K2MgI4 (I4/mmm) | PET-MAD-S 1.6 (machine-learned potential) | bulk modulus B0: 14 GPa
RhPtNiAl3 (P4mm) | r2SCAN | bulk modulus B0: 197 GPa
RbNi3AlO8 (R3m) | r²SCAN+rVV10 | bulk modulus B0: 65 GPa
Li2TcF6 (P-31m) | r2SCAN | bulk modulus B0: 67 GPa
ScGaPAs (R3m), on the lattice of InGaPAs | LDA | bulk modulus B0: 73 GPa
WMo2Si6 (C222) | MACE-MPA-0 (machine-learned potential) | bulk modulus B0: 283 GPa
MgNiPt2O6 (Cmmm) | r²SCAN+U | bulk modulus B0: 218 GPa
LaPtBe4 (P-6m2) | r2SCAN | bulk modulus B0: 104 GPa
LaZnIn (P63mc) | r2SCAN | bulk modulus B0: 60 GPa
CaCu5 (P6/mmm) | r2SCAN | bulk modulus B0: 104 GPa
rock-salt PbS | LDA | bulk modulus B0: 65 GPa [experimental value: bulk modulus = 52.9 GPa]
PdZn (P4/mmm), on the lattice of NiZn | PBE | bulk modulus B0: 331 GPa
B2 RuAl (Pm-3m) | PBEsol | bulk modulus B0: 221 GPa [experimental value: bulk modulus = 208 GPa]
cubic AlP, (001) plane strained biaxially by +2.4% | PBEsol | bulk modulus B0: 79 GPa [experimental value: unstrained AlP (F-43m): bulk modulus = 95 GPa]
K3Ir2O7 (I4/mmm) | r2SCAN | bulk modulus B0: 97 GPa
EuRu2As2 (I4/mmm) | r2SCAN | bulk modulus B0: 81 GPa
MgCd2ZnPo4 (I-42m) | r²SCAN+rVV10 | bulk modulus B0: 38 GPa
CoCuGa2 (Fm-3m) | PBEsol | bulk modulus B0: 162 GPa
ordered AlAs0.5Sb0.5 (P3m1) | PET-OMat-S (machine-learned potential) | bulk modulus B0: 57 GPa
CsCl-type ScAg | PBEsol | bulk modulus B0: 92 GPa
TaVB2 (Amm2) | r2SCAN | bulk modulus B0: 291 GPa
Ti3TaP4 (P3m1) | r2SCAN | bulk modulus B0: 157 GPa
body-centered cubic Nb | LDA | bulk modulus B0: 192 GPa [experimental value: bulk modulus = 170 GPa]
YTi3N4 (Pm-3m) | PBE | bulk modulus B0: 230 GPa
β-SiC | PBEsol | bulk modulus B0: 221 GPa [experimental value: bulk modulus = 227 GPa (3C, Raman)]
B3 MgTe | PET-OMAD-S (machine-learned potential) | bulk modulus B0: 41 GPa
half-Heusler NbCoSb | PBEsol | bulk modulus B0: 175 GPa
Ga3P2Sb (I-4m2) | PBEsol | bulk modulus B0: 71 GPa
RbUBe4P4 (P4/mmm) | r2SCAN | bulk modulus B0: 64 GPa
ordered AlP0.5As0.5 (P-4m2), (001) plane strained biaxially by +3% | PBEsol | bulk modulus B0: 70 GPa
Ga2AlP2As (P3m1) | PBEsol | bulk modulus B0: 81 GPa
NbN (I41md) | PET-OMAD-S (machine-learned potential) | bulk modulus B0: 294 GPa [experimental value: NbN (hexagonal epsilon-NbN, P63/mmc): bulk modulus = 360 GPa (powder, synchrotron XRD in diamond-anvil cell)]